Task: estimate the DFT-PBEsol result for niningerite (magnesium sulfide).
Answer: lattice constant a 5.181 Å, density 2.692 g/cm³, mean distance to the nearest neighbour 2.590 Å, shortest distance from Mg to its first shell of neighbours 2.590 Å and longest distance from Mg to its first shell of neighbours 2.590 Å
Measurements on it find a = 5.2 Å (298 K, X-ray powder diffraction) and a density of 2.68 g/cm³ (pycnometry).

Task: estimate the DFT (r2SCAN) result for galena (PbS) (Fm-3m) (+1.5% biaxial strain in the (111) plane).
Answer: lattice constant a 6.004 Å, density 7.347 g/cm³, mean distance to the nearest neighbour 3.002 Å, shortest distance from S to its first shell of neighbours 3.002 Å, longest distance from S to its first shell of neighbours 3.002 Å and strain normal to the (111) plane -1.560 %
Experiment gives unstrained PbS (cubic, Fm-3m) a density of 7.5 g/cm³. Experiment gives unstrained PbS (halite, Fm-3m) a = 5.936 Å (298 K).

Q: What does DFT-PBEsol give for titanium vanadium oxide (TiVO4) (P-421m) (under uniaxial strain of -1.5% in the [110] direction)?
A: The lattice constant a is 4.526 Å, the lattice constant c is 5.808 Å, the density is 4.545 g/cm³, the mean distance to the nearest neighbour is 1.876 Å, the shortest distance from V to its first shell of neighbours is 1.823 Å and the longest distance from V to its first shell of neighbours is 1.987 Å.

Q: What does DFT-PBEsol give for cubic zinc selenide?
A: The lattice constant a is 5.638 Å, the density is 5.350 g/cm³, the mean distance to the nearest neighbour is 2.441 Å, the shortest distance from Zn to its first shell of neighbours is 2.441 Å and the longest distance from Zn to its first shell of neighbours is 2.441 Å.
When it is measured, a = 5.671 Å (cubic) and the density is 5.266 g/cm³ (cubic, 300 K).

Task: estimate the DFT-PBEsol result for rock-salt SrO (Fm-3m).
Answer: lattice constant a 5.134 Å, density 5.086 g/cm³ and mean distance to the nearest neighbour 2.567 Å
When SrO (Fm-3m) is measured, a = 5.133 Å and the density is 4.99 g/cm³ (rock salt, 300 K, X-ray density).

Task: estimate the DFT-PBEsol result for ZrRuSb (F-43m).
Answer: lattice constant a 6.271 Å, density 8.460 g/cm³ and mean distance to the nearest neighbour 2.715 Å

Q: What does DFT-PBE give for thallium palladium chloride (Tl2PdCl4) (P4/mmm)?
A: The lattice constant a is 7.255 Å and the lattice constant c is 4.326 Å.
In the lab, Tl2PdCl4 (P4/mmm) shows a = 7.163, c = 4.282 Å (diffraction).

Q: What does DFT-PBEsol give for wurtzite AlN (P63mc) (at 3 GPa)?
A: The lattice constant a is 3.100 Å, the lattice constant c is 4.956 Å, the density is 3.301 g/cm³, the mean distance to the nearest neighbour is 1.882 Å, the shortest distance from Al to its first shell of neighbours is 1.882 Å and the longest distance from Al to its first shell of neighbours is 1.895 Å.
Experimentally, AlN (hcp, P63mc) at ambient pressure has a = 3.11, c = 4.975 Å. Experimentally, AlN (hexagonal, P63mc) at ambient pressure has a density of 3.26 g/cm³ (theoretical).

Q: What does DFT-PBEsol give for Zn2STe (P3m1) (at a pressure of 1 GPa)?
A: The lattice constant a is 4.015 Å, the lattice constant c is 6.616 Å, the density is 5.222 g/cm³, the mean distance to the nearest neighbour is 2.390 Å, the shortest distance from S to its first shell of neighbours is 2.303 Å and the longest distance from S to its first shell of neighbours is 2.405 Å.

Task: estimate the DFT-PBEsol result for BaCd (Pm-3m).
Answer: lattice constant a 4.150 Å, density 5.801 g/cm³ and mean distance to the nearest neighbour 3.594 Å
In the lab, it shows a = 4.215 Å (bcc).

Task: estimate the DFT-PBEsol result for cadmium zinc oxide (CdZn3O4) (P3m1).
Answer: lattice constant a 3.299 Å and lattice constant c 10.90 Å

Task: estimate the DFT-PBEsol result for antifluorite lithium sulfide (at a pressure of 15 GPa).
Answer: lattice constant a 5.240 Å, density 2.121 g/cm³, mean distance to the nearest neighbour 2.269 Å, shortest distance from Li to its first shell of neighbours 2.269 Å, longest distance from Li to its first shell of neighbours 2.269 Å and change in volume -20.47 %
Experiment gives Li2S (Fm-3m) at ambient pressure a density of 1.66 g/cm³. Experiment gives Li2S (fluorite, Fm-3m) at ambient pressure a = 5.71 Å (X-ray diffraction).

Task: estimate the DFT-PBEsol result for hafnium nickel germanide (HfNiGe) (F-43m).
Answer: lattice constant a 5.783 Å, density 10.64 g/cm³, mean distance to the nearest neighbour 2.504 Å and mean distance from Ge to its 4 nearest neighbours 2.504 Å

Q: What does DFT-PBEsol give for rutile-type osmium dioxide (at a pressure of 10 GPa)?
A: The lattice constant a is 4.397 Å, the lattice constant c is 3.165 Å, the density is 12.06 g/cm³, the mean distance to the nearest neighbour is 1.923 Å, the shortest distance from Os to its first shell of neighbours is 1.923 Å and the longest distance from Os to its first shell of neighbours is 1.978 Å.
When OsO2 (tetragonal, P42/mnm) at ambient pressure is measured, a = 4.51, c = 3.19 Å and the density is 11.37 g/cm³ (294 K).

Q: What does DFT-PBE give for AgCu2Al intermetallic (R-3m)?
A: The lattice constant a is 4.300 Å, the lattice constant c is 21.15 Å, the density is 7.703 g/cm³ and the mean distance to the nearest neighbour is 2.557 Å.

Task: estimate the DFT-PBEsol result for delta-HAlO2 (Pmn21) ((001) biaxial strain, ε = +1.5%).
Answer: lattice constant a 2.879 Å, lattice constant b 4.246 Å, lattice constant c 4.670 Å, density 3.490 g/cm³, mean distance to the nearest neighbour 1.363 Å and shortest distance from Al to its first shell of neighbours 1.879 Å
Experiment gives HAlO2 (Pmn21) a = 2.832, b = 4.224, c = 4.713 Å (diffraction, on the paper's own axes). Experiment gives unstrained HAlO2 (δ, Pmn21) a density of 3.533 g/cm³.

Q: What does DFT-PBEsol give for NaNbS2 (P63/mmc) (-1% uniaxial strain along [0001])?
A: The lattice constant a is 3.381 Å, the lattice constant c is 14.04 Å, the density is 4.302 g/cm³, the mean distance to the nearest neighbour is 2.557 Å, the shortest distance from S to its first shell of neighbours is 2.484 Å and the longest distance from S to its first shell of neighbours is 2.484 Å.
In experiments on unstrained NaNbS2 (P63/mmc), a = 3.366, c = 14.52 Å (diffraction).

Q: What does DFT-PBEsol give for C54 TiSi2 (Fddd) (+1% biaxial strain in the (001) plane)?
A: The lattice constant a is 4.809 Å, the lattice constant b is 8.264 Å, the lattice constant c is 8.476 Å, the density is 4.103 g/cm³, the mean distance to the nearest neighbour is 2.526 Å and the shortest distance from Si to its first shell of neighbours is 2.520 Å.
Experimentally, TiSi2 (Fddd) has a = 4.8, b = 8.268, c = 8.552 Å (diffraction, on the paper's own axes). Experimentally, unstrained TiSi2 (Fddd) has a density of 4.13 g/cm³ (pycnometry).

Task: estimate the DFT (r2SCAN) result for ZrWC2 (P-6m2).
Answer: lattice constant a 3.113 Å, lattice constant c 5.431 Å, density 10.90 g/cm³ and mean distance to the nearest neighbour 2.220 Å

Q: What does DFT (r2SCAN) give for strontium lead tin oxide (SrPbSn2O6) (P4/mmm)?
A: The lattice constant a is 4.074 Å, the lattice constant c is 8.149 Å, the density is 7.714 g/cm³ and the mean distance to the nearest neighbour is 2.203 Å.

Task: estimate the DFT-PBEsol result for scandium indium nitride (ScInN2) (P3m1) ((0001) biaxial strain, ε = -1%).
Answer: lattice constant a 3.498 Å, lattice constant c 5.528 Å, density 5.323 g/cm³, mean distance to the nearest neighbour 2.103 Å, shortest distance from Sc to its first shell of neighbours 2.088 Å and longest distance from Sc to its first shell of neighbours 2.093 Å

Q: What does DFT-PBEsol give for scheelite-type PbWO4 (I41/a)?
A: The lattice constant a is 5.457 Å, the lattice constant c is 11.94 Å, the density is 8.502 g/cm³, the mean distance to the nearest neighbour is 1.925 Å and the shortest distance between two atoms is 1.791 Å.
In experiments on it, a = 5.45, c = 12.03 Å (H0_4) and the density is 8.46 g/cm³ (given as specific gravity).

Task: estimate the DFT-PBEsol result for B2 ScRu (Pm-3m).
Answer: lattice constant a 3.169 Å, density 7.620 g/cm³ and mean distance to the nearest neighbour 2.744 Å
In experiments on it, a = 3.203 Å (diffraction) and the density is 7.4 g/cm³ (B2).

Task: estimate the DFT-PBEsol result for arsenic incorporated on the tellurium sublattice in a sheet of WTe2 (tungsten ditelluride) (site fraction 1/24).
Answer: lattice constant a 3.477 Å, height between the outermost atoms 3.759 Å, mean distance from the doped site to its 3 nearest neighbours 2.559 Å and change in area per atom -0.648 %

Q: What does DFT-PBE give for a film, in (11-20) orientation, of YGa2 intermetallic (thickness ≈ 8 Å)?
A: The lattice constant a is 4.106 Å, the lattice constant b is 7.334 Å, the mean distance to the nearest neighbour is 2.729 Å and the height between the outermost atoms is 6.904 Å.

Task: estimate the r²SCAN+D3(BJ) result for orthorhombic SiS2 (Ibam).
Answer: lattice constant a 5.495 Å, lattice constant b 9.607 Å, lattice constant c 5.517 Å, density 2.103 g/cm³, mean distance to the nearest neighbour 2.131 Å and mean distance from Si to its 4 nearest neighbours 2.131 Å
As measured, it has a = 5.564 Å (structure determination, on the paper's own axes) and a density of 2020 kg/m³ (298 K).

Task: estimate the DFT-PBEsol result for face-centered cubic lithium.
Answer: lattice constant a 4.326 Å, density 0.570 g/cm³, mean distance to the nearest neighbour 3.059 Å, shortest distance from Li to its first shell of neighbours 3.059 Å and longest distance from Li to its first shell of neighbours 3.059 Å
Experiment gives it a = 4.388 Å (γ, cF4, cold worked below 72 K) and a density of 0.5445 g/cm³ (ccp, 78 K).

Q: What does DFT-PBEsol give for AuCu3-type YIn3 (Pm-3m)?
A: The lattice constant a is 4.567 Å, the density is 7.553 g/cm³ and the mean distance to the nearest neighbour is 3.230 Å.
In experiments on YIn3 (Pm-3m), a = 4.592 Å (experimental value quoted from Havinga et al. 1970).

Task: estimate the DFT-PBEsol result for hexagonal Li3P (P63/mmc) (+2% biaxial strain in the (11-20) plane) (remark: doubtful).
Answer: lattice constant a 4.255 Å, lattice constant c 7.651 Å, mean distance to the nearest neighbour 2.485 Å, shortest distance from Li to its first shell of neighbours 2.432 Å and longest distance from Li to its first shell of neighbours 2.806 Å
In the lab, unstrained Li3P (Na3As type, P63/mmc) shows a = 4.273, c = 7.595 Å.

Task: estimate the DFT-PBEsol result for Nb (niobium) (Im-3m) (at a pressure of 2 GPa).
Answer: lattice constant a 3.259 Å, density 8.913 g/cm³, mean distance to the nearest neighbour 2.822 Å, shortest distance from Nb to its first shell of neighbours 2.822 Å, longest distance from Nb to its first shell of neighbours 2.822 Å and change in volume -1.039 %
Experimentally, Nb (bc cubic, Im-3m) at ambient pressure has a density of 8.57 g/cm³ (293 K). Experimentally, Nb (bcc, Im-3m) at ambient pressure has a = 3.29 Å.

Task: estimate the DFT-PBEsol result for zincblende gallium phosphide (F-43m).
Answer: lattice constant a 5.435 Å, density 4.165 g/cm³, mean distance to the nearest neighbour 2.354 Å, shortest distance from Ga to its first shell of neighbours 2.354 Å and longest distance from Ga to its first shell of neighbours 2.354 Å
In experiments on GaP (F-43m), a = 5.451 Å (zincblende, 300 K) and the density is 4.13 g/cm³ (zincblende, 300 K).

Task: estimate the DFT-PBEsol result for LiPt intermetallic (P-6m2).
Answer: lattice constant a 2.717 Å, lattice constant c 4.212 Å, density 12.46 g/cm³ and mean distance to the nearest neighbour 2.626 Å
As measured, LiPt (P-6m2) has a = 2.728, c = 4.226 Å (diffraction).